Simulation summary

At the r2SCAN+rVV10 level, C [Fmmm] shows an interband part of Im ε(ω) at a photon energy of 0.5 eV of 15, an interband part of Im ε(ω) at a photon energy of 0.75 eV of 12, an interband part of Im ε(ω) at a photon energy of 1 eV of 9.7, an interband part of Im ε(ω) at a photon energy of 1.25 eV of 8.0, an interband part of Im ε(ω) at a photon energy of 1.5 eV of 6.9 and an interband part of Im ε(ω) at a photon energy of 2 eV of 5.7.
According to r2SCAN + spin-orbit coupling, electron transport in Hf2N2Se [P63/mmc] (remark: The undoped crystal's own electrons and holes change the coefficient by 10 μV/K or more up to 10¹⁸ per cm³ at 900 K, and the second set's often at heavier doping and lower temperature too. Those values hang on the gap, and on giving electrons and holes the same relaxation time. r2SCAN usually makes a gap too narrow) has a S at carrier concentration 1e+18 cm⁻³ and T = 600 K of -544 μV K⁻¹, a S at carrier concentration 1e+19 cm⁻³ and T = 600 K of -348 μV K⁻¹, a S at carrier concentration 1e+20 cm⁻³ and T = 600 K of -163 μV K⁻¹ and a S at carrier concentration 1e+21 cm⁻³ and T = 600 K of -47 μV K⁻¹.
According to LAK, Ni2AuAg [Fm-3m] has an electronic DOS in a window of about ±0.2 eV centered on the Fermi energy of 1.198 states/eV per atom, an average Fermi velocity of 2.495 10⁵ m/s, a spin polarization ratio near the Fermi energy of -74.68 % and a maximum site-projected spin moment of 0.658 Bohr magnetons.
At the PBE0 level, Zn substituting for Ta in B-Ta2O5 [C2/c] (1 in 12) (remark: doubtful) shows a computed maximum gap around the Fermi energy of 2.838 eV. In the lab, undoped Ta2O5 (phase not stated) shows a band gap of 4.2 eV (300 K).
According to r2SCAN+U+rVV10, Cs3VBr6 [R-3c] has a magnitude of C_Q(V) of 8.94 MHz, a highest zero-field quadrupole resonance frequency of the V nuclei of 1.92 MHz, a V_zz(Br) of 20.8 ×10²¹ V/m², a (V_xx − V_yy)/V_zz at the Br site of 0.05, a magnitude of C_Q(Br) of 155 MHz and a highest zero-field quadrupole resonance frequency of the Br nuclei of 77.7 MHz.
At the hybrid DFT (HSE06) level, a substitutional W impurity at the Hf site in o-HfO2 [Pca21] (remark: some electrons of W_Hf(-6) may be the host's own; W_Hf(-6) may not be converged; the host may rearrange around W_Hf(-6)) shows a magnetic moment (q = -6) of 0 Bohr magnetons.
At the DFT (r2SCAN) level, RhAuSn2 [P-3m1] shows a N(E_F) including spin-orbit coupling of 0.40 per eV per atom.
At the r2SCAN+rVV10 shifted to the HSE06 gap level, Tl3La2NpSe6 [C2/m] shows a RI (λ = 589 nm, ⊥ ab plane) of 2.98 and an index of refraction for b-polarized light (589 nm) of 3.45.
At the DFT (r2SCAN) level, the neutral Al vacancy in r-TiAl2 (site 8e at 0 0.25 0.12, Al-rich) shows a ΔE_f without atomic relaxation of 2.16 eV and a change in net magnetisation of 0.0 Bohr magnetons.
According to DFT (r2SCAN), Pd3Si2 [Cmcm] has a formation energy per atom of -0.6 eV per atom.
According to DFT (r2SCAN), AgIn2S4 [Fd-3m] has a L* value of 41, a redness (a*) of 0.00, a b* of -12 and a CIELAB chroma of 12.
At the r2SCAN+rVV10 level, Fr2TaSCl5 [I4mm] shows a ΔE_hull of 0.0 meV per atom, a ρ of 4.96 g/cm3 and a formation energy with SOC of -1.940 eV per atom.
At the hybrid DFT (HSE06) level, a (101) slab of Pr3NS3 [Pnma] (terminated by half a layer of S over half a layer of S and Pr, from the bulk band edges) (remark: 4f levels left out) shows a surface ionization potential of 5.6 eV.
According to r2SCAN with HSE06 band edges, ZrC on Si(001) (remark: this method failed its lab check) has an E_c − E_F at the interface of 0.27 eV and an E_F − E_v at the interface of 0.85 eV.
According to DFT (r2SCAN), Sr2YZn4Si4 [Immm] has a V_zz(Sr) of 1.43 ×10²¹ V/m², a (V_xx − V_yy)/V_zz at the Sr site of 0.64, a magnitude of C_Q(Sr) of 10.5 MHz, a highest zero-field quadrupole resonance frequency of the Sr nuclei of 1.70 MHz, a V_zz(Y) of -2.81 ×10²¹ V/m² and a (V_xx − V_yy)/V_zz at the Y site of 0.17.
According to r2SCAN+rVV10, CrAsSe3 [Pnma] (at 300 K) has a median group speed of heat-carrying modes in the direction of best heat conduction of 1.6 km/s and a median relaxation time of heat-carrying phonons along the highest-κ direction of 7.7 ps.
According to r2SCAN+U+rVV10, Ge2VBr6 [C2/m] has a m*_h (28° off [101]) of 1.0 m_e, a m*_h (13° off [10−1]) of 1.8 m_e and a hole effective mass along b of 2.3 m_e.
According to DFT (r2SCAN), CaNb2Ga4 [I4/mmm] has an incompressibility of 108 GPa.
According to r2SCAN+U, α-FeSO4 [Cmcm] has a G of 41 GPa and an E of 104 GPa.
According to HSE06+D3(BJ), alpha-SnO (+1.2% shear strain between [001] and [110]) has a computed energy band gap of 0.3 eV. In the lab, unstrained SnO (P4/nmm) shows a band gap of 0.7 eV.
At the DFT (r2SCAN) level, VCuZn [Cmme] shows an electron occupation of the 3d subshell per vanadium atom of 4.0, an occupied V 3d band centre relative to E_F of -1.56 eV, an electron occupation of the 3d subshell per copper atom of 9.7, an occupied Cu 3d band centre relative to E_F of -3.37 eV, an electron occupation of the 3d subshell per zinc atom of 10 and an occupied Zn 3d band centre relative to E_F of -7.96 eV.
According to DFT (r2SCAN), TaNb2Pd8 [C2/m] has a Ta 5d partial density of states at the Fermi level per eV per Ta atom of 0.84, a Nb 4d partial density of states at the Fermi level per eV per Nb atom of 1.54 and a Pd 4d partial density of states at the Fermi level per eV per Pd atom of 0.31.
According to DFT (r2SCAN), Ni3Co3Se8 [R-3m] has an average volume per atom of 17 Å³/atom.
According to Eliashberg theory (on r2SCAN's linear response, with PBEsol's spin-orbit correction), Y5AsTe4 [I4/mmm] has a Sommerfeld constant from r2SCAN with any spin-orbit coupling correction included of 13.84 mJ/(mol K²), an anisotropic Eliashberg T_c (r2SCAN, with any spin-orbit correction) of 0.5 K, a λ_ep of 0.42, a r2SCAN-based isotropic Migdal–Eliashberg critical temperature corrected for spin-orbit interaction where applicable of 0.3 K, a defect-free London length λ_L calculated with r2SCAN, including the spin-orbit correction if any of 64 nm and a ξ_0 (clean limit, r2SCAN + any SOC correction) of 2122 nm.
According to r2SCAN+rVV10, P63/mmc TiSe(10-10) on Pm-3m K3AuO(110) has a minimum distance across the interface d_min of 3.13 angstrom and an interface dipole potential of 2.19 eV.
According to r2SCAN+rVV10, rock-salt NdTe(100) on top of orthorhombic FeAl6(001) has an interface separation energy of 1.24 J/m2, a minimum distance across the interface d_min of 2.84 angstrom and a contact potential difference of -1.41 eV.
At the hybrid DFT (HSE06) level, a (001) slab of La4Cu6MnS10 [P-1] (terminated by half a layer of S over Cu, from the bulk band edges) shows a conduction band minimum below the vacuum level of 3.2 eV.
At the DFT (r2SCAN) level, Nb3O7F [Cmmm] shows a mean net atomic charge of Nb from Bader analysis of 2.95 e, a mean net atomic charge of O from Bader analysis of -1.16 e and a mean net atomic charge of F from Bader analysis of -0.74 e.
At the r2SCAN+rVV10 level, C15H12O7 [P-1] shows a shortest H–O distance of 0.99 angstrom, a shortest C–H distance of 1.08 angstrom, a shortest C–O distance of 1.21 angstrom and a minimum C–C interatomic distance of 1.33 angstrom.
According to hybrid DFT (HSE06), Ca4NdO(BO3)3 [Cm] (remark: 4f levels left out) has a computed direct gap E_g^dir of 6.12 eV.
According to r2SCAN+rVV10, RbLiTlBi [R3m] has a ΔE_hull of 27 meV per atom, a cohesive energy E_c of 2.25 eV per atom, a ρ of 6.08 g/cm3 and a formation energy with SOC of -0.412 eV per atom.
At the DFT (r2SCAN) level, LiCeGe2 [Pnma] shows a mean net atomic charge of Li from Bader analysis of 0.85 e, a mean net atomic charge of Ce from Bader analysis of 1.42 e and a mean net atomic charge of Ge from Bader analysis of -1.13 e.